Calculated properties

formula, space group, system, measured, method, remark, result
LaYb2N3, P6_3/mmc, -, -, r²SCAN, the magnetic order is undecided, largest atomic moment 0.75 μB; magnetisation 0.00 T; size of the spin polarisation at Fermi level 0.00 %; lead of parallel spins over the best other order -4 meV per magnetic atom
rock-salt scandium(III) nitride, -, "biaxial ε_∥ = -1.5%, (110) plane", -, OFR2, -, "density of states within about 0.2 eV of the Fermi level 0.017 states/eV per atom; energy relative to the unstrained cell 8.484 meV/atom; mean in-plane stress, positive in tension -7.806 GPa"
rambergite (manganous sulfide), -, -, -, r2SCAN+rVV10, -, "largest longitudinal piezoelectric strain coefficient 6.6 pC/N; largest longitudinal piezoelectric stress coefficient 0.29 C/m²; largest transverse coefficient e31,f of a clamped film 0.33 C/m²; hydrostatic piezoelectric coefficient 1.1 pC/N; least principal strain coefficient in a field along the polar axis -5.2 pC/N; largest piezoelectric shear coefficient 9.8 pC/N"
Si3C2Ge, C222, under 3 GPa, -, r²SCAN, -, volume 13.1 Å³/atom
Fr2PoBr4Cl2, I4/mmm, -, -, r2SCAN+rVV10, -, mean Bader charge (Fr) 0.87 e; mean Bader charge (Po) 1.76 e; mean Bader charge (Br) -0.56 e; mean Bader charge (Cl) -0.64 e
InHf5S8, C2/m, -, -, r²SCAN, -, field gradient Vzz (In) -9.70 ×10²¹ V/m²; field gradient's asymmetry (In) 0.26; quadrupole coupling size (In) 181 MHz; highest NQR line (In) 30.0 MHz
Sc5CAs2, Pbam, -, -, r²SCAN, -, states at the Fermi level per eV per atom of its element (Sc 3d) 0.77; states at the Fermi level per eV per atom of its element (C 2p) 0.093; states at the Fermi level per eV per atom of its element (As 4s) 0.005; states at the Fermi level per eV per atom of its element (As 4p) 0.040
C12H16NiO2S8, P-1, under 4 GPa, "C12H16NiO2S8 (P-1) at ambient pressure: volume 12.35 Å³/atom (150 K, diffraction)", rVV10, -, volume 10.2 Å³/atom
AgAl3O5, P-1, -, -, r²SCAN, -, formation energy -2.77 eV/atom
Zr5GeSb3, P6_3/mcm, -, -, r²SCAN, -, permittivity at 633 nm (ε1) -2.2; permittivity at 633 nm (ε2) 18
Cd3Zn2Al, Cmmm, -, -, HSE, -, density of states within about 0.2 eV of the Fermi level 0.252 states/eV per atom
apatite-type Sr10(PO4)6S, -, -, -, r²SCAN, -, formation energy -3.13 eV/atom
ZrNbZn4, F-43m, -, -, r²SCAN, -, reflectance (450 nm) 46 %; reflectance (550 nm) 52 %; reflectance (633 nm) 52 %; reflectance (650 nm) 53 %
NaBa2C6S2, P-3m1, -, -, GGA-PBEsol, -, net magnetic moment 0.00 μB/atom
Sc3Rh2Zn, P4/mmm, -, -, r²SCAN, -, reflectance (450 nm) 35 %; reflectance (550 nm) 45 %; reflectance (633 nm) 54 %; reflectance (650 nm) 54 %
GdPt2In, P63/mmc, -, -, r²SCAN, -, permittivity at 633 nm (ε1) -3.4; permittivity at 633 nm (ε2) 12
beta-caesium tin bromide, -, "+3% equibiaxial strain in (001), other strain components zero", -, HSE, -, mean distance to the nearest neighbour 3.178 Å; shortest distance from Cs to its first shell of neighbours 3.973 Å; longest distance from Cs to its first shell of neighbours 4.227 Å
NiSb/ZnO (0001) Schottky contact, -, -, -, r2SCAN with HSE06 band edges, this method failed its lab check, electron barrier -0.34 eV; hole barrier 2.84 eV
VInAsF6, P3, on the lattice of VInSbF6, -, r²SCAN, -, net magnetic moment 0.33 μB/atom
Zr2InAl, P4/mmm, -, -, HSE, -, formation energy -0.48 eV/atom
YSc2IrO8, Cmmm, -, -, r²SCAN, -, volume 12.5 Å³/atom
Ga2ZrO5, P4/mmm, -, -, r²SCAN, -, density 5.15 g/cm³; energy above competing phases 176 meV/atom; cohesive energy 5.73 eV/atom
Ra3Ti2S7, I4/mmm, -, -, r2SCAN+rVV10, -, distance to the next valence band 0.00 eV
Zr2IrIn, P4/mmm, -, -, r²SCAN, -, states at Fermi level with spin-orbit coupling 0.54 per eV per atom
GeNb2Te4, P21/c, -, -, r2SCAN+rVV10 shifted to the HSE06 gap, -, refractive index at long wavelengths 4.32; electronic permittivity 18.7; refractive index at 589 nm 4.40; birefringence at long wavelengths 1.178; birefringence at 589 nm 1.070; onset of direct absorption at 1 per μm 0.50 eV
PbCdI4, C2/m, -, -, r2SCAN shifted to the HSE06 gap+SOC, -, calculated onset above band gap 0.11 eV; onset of direct absorption at 10 per μm 3.04 eV; direct absorption at 589 nm 0.00 per μm; efficiency of an ideal solar cell 0.5 μm thick by direct absorption 7.7 %
C20H20N4O18Tb2, P-1, -, -, r2SCAN+rVV10, 4f levels left out, energy above hull 126 meV/atom; density 2.60 g/cm³
Ba3Sr2Ca8, C2/m, -, -, r²SCAN, -, field gradient Vzz (Sr) -1.51 ×10²¹ V/m²; field gradient's asymmetry (Sr) 0.47; quadrupole coupling size (Sr) 11.1 MHz; highest NQR line (Sr) 1.82 MHz
langasite-type La3Ga5HfO14, -, -, -, r²SCAN, -, gap slope with pressure 39.9 meV/GPa; calculated gap slope with log volume -5.38 eV; calculated least direct gap slope with log volume -4.62 eV; hydrostatic bulk modulus 135 GPa
La4Se3S, Cmmm, "(110) surface, ending in half a plane of La over SeS and, on the other side, ending in half a plane of La over 2 Se", -, r2SCAN+rVV10, -, mean surface energy 1.35 J/m²; mean tensile surface stress averaged over directions 0.0 N/m
C6H8FeKN3O10, P2/c, -, -, r2SCAN+U+rVV10, -, mean Bader basin volume (K) 18.7 Å³; mean Bader basin volume (Fe) 9.3 Å³; mean Bader basin volume (C) 5.8 Å³; mean Bader basin volume (O) 16.9 Å³; mean Bader basin volume (N) 14.2 Å³; mean Bader basin volume (H) 1.7 Å³
YRhZn, Pnma, -, -, r²SCAN, -, unscreened plasma energy of free electrons 3.93 eV; least unscreened plasma energy over polarisations 3.03 eV; lowest plasmon 12.97 eV; plasmonic quality −ε1/ε2 at 633 nm 0.09; sunlight absorbed by an opaque piece 40 %; daylight through a 10 nm film 22 %